Computed values

| Compound | Space group | Case | expt. | Method | Remark | Result |
|---|---|---|---|---|---|---|
| μ-phase Fe₆Ta₇ | - | - | - | r2SCAN | - | specific heat at 300 K 0.195 J/(g K); electrons part of heat capacity 6 J/(mol K) |
| CoGe | P21/c | double counting: fixed, bands: r2scan, kelvin: 600 | - | r2SCAN+DMFT at 600 K with a fixed double counting | - | magnetic ions' share of the states at the poorer edge of the gap by DMFT, taken as 0 if there is no gap or a wide band sets it 0.00 %; electronic heat capacity coefficient by DMFT 0.8 mJ/(mol K²) |
| Ba2Mg3Pd2 | C2/m | - | - | r2SCAN | - | energy above hull 25 meV/atom; cohesive energy 2.92 eV/atom; states at Fermi level 0.51 per eV per atom; unenhanced Sommerfeld coefficient 8.40 mJ/(mol K²); density 4.86 g/cm³ |
| Cr₂GeSiY | I4mm, tetragonal | - | - | PBEsol+DMFT | not the ground state | electronic heat capacity coefficient γ 42.170 mJ/(mol K²) |
| O₅RuW | Pmma, orthorhombic | (100) facet, thickness t = 5.8 Å | - | PBEsol+DMFT | - | electronic heat capacity coefficient γ 12.103 mJ/(mol K²) |
| B₄Fe₄Sc | P2₁/m, monoclinic | - | - | r2SCAN | - | energy above hull 162 meV/atom; cohesive energy 5.57 eV/atom; states at Fermi level 0.47 per eV per atom; unenhanced Sommerfeld coefficient 9.99 mJ/(mol K²); density 6.07 g/cm³ |
| AlMn₂Mo | Fm-3m, cubic | -4.5% isotropic strain within the (001) plane | - | PBEsol+DMFT | - | electronic heat capacity coefficient γ 39.268 mJ/(mol K²) |
| Ti4IrZn3 | P4/mmm | - | - | PBEsol+DMFT | - | electronic heat capacity coefficient γ 18.648 mJ/(mol K²) |
| Gd₅O₁₂Y₃ | I2₁2₁2₁, orthorhombic | - | - | r2SCAN | - | isochoric heat capacity (50 K) 66 J/(mol K); isochoric heat capacity (100 K) 178 J/(mol K); isochoric heat capacity (200 K) 340 J/(mol K); isochoric heat capacity (298 K) 410 J/(mol K); isochoric heat capacity (600 K) 474 J/(mol K); isochoric heat capacity (1000 K) 490 J/(mol K) |
| Li₂Mg₂PdPtSn₂ | P-4m2, tetragonal | - | - | r2SCAN | - | energy above hull 3 meV/atom; cohesive energy 3.51 eV/atom; states at Fermi level 0.27 per eV per atom; unenhanced Sommerfeld coefficient 5.04 mJ/(mol K²); density 7.45 g/cm³; formation energy with spin-orbit coupling -0.641 eV/atom |
| CaLaFe4Si4 | P4/mmm | on the lattice of CaLaFe4Ge4 | - | PBEsol+DMFT | - | electronic heat capacity coefficient γ 34.88 mJ/(mol K²) |
| TiV2N | P4/nmm | - | - | PBEsol+DMFT | - | electronic heat capacity coefficient γ 8.648 mJ/(mol K²) |
| Ni₃Sr | Cmcm, orthorhombic | - | - | r2SCAN | - | energy above hull 65 meV/atom; cohesive energy 3.90 eV/atom; states at Fermi level 0.83 per eV per atom; unenhanced Sommerfeld coefficient 7.80 mJ/(mol K²); density 6.07 g/cm³ |
| F₂La₂LiLuO₈Si₂ | P2₁, monoclinic | - | - | r2SCAN, quasi-harmonic to first order, at constant pressure, with the electrons' part, if any | - | heat capacity at constant pressure at 300 K by r2SCAN 298 J/(mol K) |
| CO₄Ti₈ | P-4m2, tetragonal | - | - | r2SCAN | - | energy above hull 106 meV/atom; cohesive energy 6.22 eV/atom; states at Fermi level 0.71 per eV per atom; unenhanced Sommerfeld coefficient 21.8 mJ/(mol K²); density 5.09 g/cm³ |
| GaNi₈ | I4/mmm, tetragonal | - | - | PBEsol+DMFT | - | electronic heat capacity coefficient γ 86.805 mJ/(mol K²) |
| Ba6Sc2Al4O15 | Cc | - | - | a learned potential, harmonic, on a structure that the potential relaxed and DFT didn't | - | ratio of the lowest phonon gap's upper edge to its lower (1 if there is no gap) by a learned potential 1.12; zero-point energy by a learned potential 62.7 meV per atom; vibrational entropy at 298 K by a learned potential 594 J/(mol K) |
| CdGe₂MgP₄ | I-4, tetragonal | - | - | r2SCAN | - | isochoric heat capacity (50 K) 43.2 J/(mol K); isochoric heat capacity (100 K) 92.0 J/(mol K); isochoric heat capacity (200 K) 152.8 J/(mol K); isochoric heat capacity (298 K) 175.2 J/(mol K); isochoric heat capacity (600 K) 192.8 J/(mol K); isochoric heat capacity (1000 K) 196.8 J/(mol K) |
| Mn₂SiTa | Fm-3m, cubic | (110) facet, thickness t = 6.2 Å | - | PBEsol+DMFT | - | electronic heat capacity coefficient γ 37.920 mJ/(mol K²) |
| AlGaTe₃ | R32, rhombohedral | - | - | PBEsol | - | lowest optical phonon at the zone centre (negative if imaginary) 48.43 cm⁻¹; mean linear thermal expansion coefficient at 300 K 13.03 10⁻⁶/K; mean Grüneisen parameter at 300 K 1.471; heat capacity at constant pressure at 300 K 122.50 J/(mol K); entropy at 298.15 K 207.55 J/(mol K) |
| Mn₂P | P4/nmm, tetragonal | - | Mn2P (P-62m): Sommerfeld coefficient 23.7 mJ/(mol K²) (by adiabatic calorimetry) | PBEsol+DMFT | not the ground state | electronic heat capacity coefficient γ 47.76 mJ/(mol K²) |
| MgP₂Sn | I-42d, tetragonal | - | - | PET-OMAD-S (machine-learned potential) | - | mean linear thermal expansion coefficient at 300 K 3.880 10⁻⁶/K; mean Grüneisen parameter at 300 K 0.458; heat capacity at constant pressure at 300 K 88.92 J/(mol K); entropy at 298.15 K 114.96 J/(mol K) |
| OTi₃Zn₂ | P4₁32, cubic | - | - | r2SCAN, harmonic, at constant volume | - | harmonic heat capacity at 298 K by r2SCAN 131.4 J/(mol K) |
| GaMn₂Ni₅ | I4/mmm, tetragonal | - | - | r2SCAN | - | energy above hull 35 meV/atom; cohesive energy 4.33 eV/atom; states at Fermi level 0.55 per eV per atom; unenhanced Sommerfeld coefficient 10.40 mJ/(mol K²); density 8.57 g/cm³ |